Ti₁₀Si₃Sb₃ (P6̄2m, no. 189)
functional: r2SCAN
plasma frequency ωp: 2.16 eV
rms band velocity at the Fermi level: 2.09 ×10⁵ m/s
resistivity–mean free path product (ρλ): 24.8 ×10⁻¹⁶ Ω m²
lowest plasma frequency ωp: 1.39 eV
largest principal plasma frequency: 3.18 eV
product of resistivity and electron mean free path along the most favourable axis: 13.2 ×10⁻¹⁶ Ω m²

Zr4VNi4P4 (I4/m)
functional: r2SCAN
interband imaginary permittivity ε″ at 0.5 eV: 53
interband imaginary permittivity ε″ at 0.75 eV: 42
interband imaginary permittivity ε″ at 1 eV: 27
interband imaginary permittivity ε″ at 1.25 eV: 27
interband imaginary permittivity ε″ at 1.5 eV: 22
interband imaginary permittivity ε″ at 2 eV: 14

ZrNbSn (I4/mmm, no. 139)
functional: r2SCAN
crystallographic density Dx: 7.89 g/cm³
ΔE vs. competing phases: -10 meV atom⁻¹
cohesion energy: 5.59 eV atom⁻¹
electronic DOS g(EF): 0.50 per eV per atom

face-centered cubic iridium
functional: vdW-DF-cx
cell volume per atom: 14 Å3/atom
expt.: volume 14.15 Å³/atom (diffraction)

DyRhZn (Pnma, no. 62)
functional: r2SCAN
remark: metallic, and in good metals electrons carry most of the heat
B/G: 3.37
longitudinal wave velocity: 3.97 km/s
shear wave velocity: 1.83 km/s
mean sound velocity vm: 2.06 km/s
Debye temperature θD: 232 K
κL,min: 0.61 W/(m K)

Cs₆VP₄ (P6₃mc, no. 186)
functional: r2SCAN+rVV10
local magnetic moment on V: -0.22 μ_B

Hf₅Ni₃ (P4/mmm, no. 123)
functional: HSE06
lowest optical-branch frequency at the BZ center (negative for an imaginary mode): 28.59 1/cm

silicon dioxide (I4̄3m, no. 217)
functional: r2SCAN
hull distance: 16 meV atom⁻¹
cohesion energy: 6.46 eV atom⁻¹
crystallographic density Dx: 1.77 g/cm³
expt.: SiO2 (amorphous, fused quartz): density 2200 kg/m³ (298 K); SiO2 (phase not stated): cohesive energy 6.4428 eV per atom (298 K)